HSE run on CuV₄O₁₁ in Cm finished: calculated Eg^dir = 2.78 eV
HSE run on Tl2CeCu2S4 in C2/m finished: calculated Eg^dir = 1.61 eV, calculated Eg (with SOC) = 1.22 eV, calculated SOC-corrected minimum direct gap = 1.50 eV
HSE run on CsTl₂GaF₆ in R3̄m finished: calculated Eg^dir = 5.79 eV, calculated Eg (with SOC) = 5.58 eV, calculated SOC-corrected minimum direct gap = 5.61 eV
G₀W₀@r2SCAN, plus r2SCAN's shift by spin-orbit coupling run on cubic barium zirconate in Pm3̄m, on the r2SCAN structure finished: calculated Eg^dir = 5.41 eV; vs expt.: smallest direct gap = 5.3 eV (cubic perovskite, Gamma-Gamma)
HSE run on HgZn4Te5 in I-4 finished: calculated Eg^dir = 1.70 eV, calculated Eg (with SOC) = 1.40 eV
HSE run on C₁₆H₂₄MgN₂O₈ in P1̄ finished: calculated Eg^dir = 4.76 eV, calculated Eg (with SOC) = 4.72 eV
HSE run on Rb₃CeP₂Se₈ in P2₁/c finished: calculated Eg^dir = 2.37 eV
HSE run on Rb2MgCdF6 in Fm-3m finished: calculated Eg^dir = 7.38 eV, calculated Eg (with SOC) = 7.37 eV
HSE run on LuMgAlO4 in Pnma finished: calculated Eg^dir = 5.53 eV, ρ = 6.93 g cm⁻³, formation energy ΔEcp relative to the most competing phases = 150 meV per atom
HSE run on C₂H₆AlBr₃Te in Pbcm finished: calculated Eg^dir = 4.73 eV, calculated Eg (with SOC) = 4.57 eV, calculated SOC-corrected minimum direct gap = 4.69 eV
HSE run on Si₁₅C₁₃O₄ in I4̄m2 finished: calculated Eg^dir = 2.56 eV
r2SCAN0 run on pyrite-type manganese ditelluride finished: calculated Eg^dir = 1.94 eV
HSE run on C₇H₆BFO₃ in P1̄ finished: calculated Eg^dir = 3.89 eV, calculated Eg (with SOC) = 3.85 eV
r2SCAN+rVV10 run on NaPb₂PuCl₈ in P2/m finished: calculated Eg^dir = 1.13 eV, calculated Eg (with SOC) = 0.89 eV
HSE run on Cs₂CeI₄Br₂ in C2/m finished: calculated Eg^dir = 1.98 eV, calculated Eg (with SOC) = 1.60 eV, calculated SOC-corrected minimum direct gap = 1.78 eV
HSE run on BaPr₂NiO₅ in Immm (remark: 4f levels left out) finished: calculated Eg^dir = 3.67 eV
HSE run on CuCoF₄ in I4/mcm finished: calculated Eg^dir = 5.16 eV
HSE run on Cd₂InAsS₂ in Cmc2₁ finished: calculated Eg^dir = 0.96 eV, ρ = 4.99 g cm⁻³
r2SCAN+rVV10 run on Cs₂RbEuCl₆ in R3̄m finished: calculated Eg^dir = 0.54 eV
HSE run on PuTiBr₆ in C2/m finished: calculated Eg^dir = 2.56 eV
HSE run on alpha-cadmium diphosphide finished: calculated Eg^dir = 2.43 eV; vs expt.: CdP2 (P43212): band gap = 2.02 eV (single crystal, 293 K)
HSE run on YScRh₂Te₂ in P4̄m2 finished: calculated Eg^dir = 1.01 eV, calculated Eg (with SOC) = 0.91 eV
HSE run on Sr₃YBi₃ in P2₁3 finished: calculated Eg^dir = 1.15 eV
HSE run on ordered KCdWTe₂Br₁.₅Cl₁.₅ in R3 finished: calculated Eg^dir = 1.44 eV